Simulation summary

According to DFT (r2SCAN), hexagonal Hf3Zr3MnBi2 (space group P-62m) has a Mn-projected spin moment magnitude from a calculation with spin-orbit coupling of 2.86 Bohr magnetons. According to PET-MAD-S 1.6+D3(BJ) (machine-learned potential), Mg14Si5O24 (space group Pbam) (+2% biaxial strain in the (001) plane) has an atomic volume of 9.9 Å^3/atom. In the lab, unstrained Mg14Si5O24 (Pbam) shows a volume of 9.72 Å³/atom (diffraction).